Crystal	Symmetry	System	Method	Remark	Calculated bandgap energy [eV]	experiment
MgZnHgO3	P2/m	-	HSE06	-	2.23	-
AgHg2GaSe4	I-42m	-	HSE06	-	0.60	-
(NF3)(CF4)	Pc	-	HSE06+D3	-	9.46	-
ZrP2O6F2	P-3m1	atomically thin sheet, 1-layer-thick film	vdW-DF2	-	3.94	-
hcp elemental silver	P63/mmc	sheared by +6.75% between the [0001] and [11-20] axes	HSE12s	-	0.00	unstrained Ag (Fm-3m): band gap = 0 eV (a metal, no gap)
Ni7B	R-3	-	r2SCAN	-	0.00	-
RbLiSO4	P21/c	-	HSE06	-	7.21	-
Hf2Pd2InSb	I-42d	-	HSE06	-	0.55	-
SrCuYSe3	P21/m	on the lattice of SrCuBiSe3	revPBE0	-	2.33	-
C10H8Br2Cl2N2Pt	P-1	at p = 4 GPa	r2SCANh	-	2.61	-
ordered SBr0.5Cl0.5	P1	-	HSE06	-	2.97	-
CaY3Pt4	I4/mmm	-	r2SCAN	-	0.00	-
Ag2In4BiSbTe4	C222	-	HSE06	-	0.21	-
AlB3P4	R3m	-	r2SCAN+SOC	doubtful: the gap is so narrow that the bands may be crossed or inverted	0.12	-
PdNiIn3	P-3m1	(11-20) surface, 6.7 Å film	HSE06	-	0.00	-
CoRh4	R-3m	-	r2SCAN	-	0.00	-
Hf2Co2Zn	Immm	(100)-oriented surface, 8.0 Å thin film	HSE06	-	0.00	-
Zn5Sn3Se8	R-3m	-	PBEsol	-	0.00	-
Mn3Cr3Sn2O16	Cm	-	HSE06	-	2.12	-
C44H28	P-1	-	r2SCAN+rVV10	-	1.08	optical gap = 1.84 eV (single crystal, 20 K, transmission EELS)
Hf8Pd	I4/mmm	at p = 3 GPa	r2SCAN	-	0.00	-
DyCuAl	P-62m	-	r2SCAN	4f levels left out	0.00	-
tetragonal bismuth chloride oxide	P4/nmm	r2SCAN+rVV10 optimized structure	G0W0@r2SCAN	-	4.03	band gap = 3.4 eV
Nd8Y4Mg4O20BrCl3	P1	-	HSE06	4f levels left out	5.43	-